Values from experiment

BaLi4 (P63/mmc, 30 atoms per cell) was studied experimentally, and its volume of the conventional unit cell equals 936.1 Å³.

As measured, LaB4 (tetragonal, P4/mbm, Z = 4) is found to have a volume of the conventional unit cell of 224.2 Å³.

CoO (Fm-3m, Z = 4, experimental column of Table I) was studied experimentally, and its volume of the conventional unit cell equals 77.31 Å³.

InLa3 (L1_2, Pm-3m, 4 atoms per cell) was studied experimentally, and its volume of the conventional unit cell equals 130.3 Å³.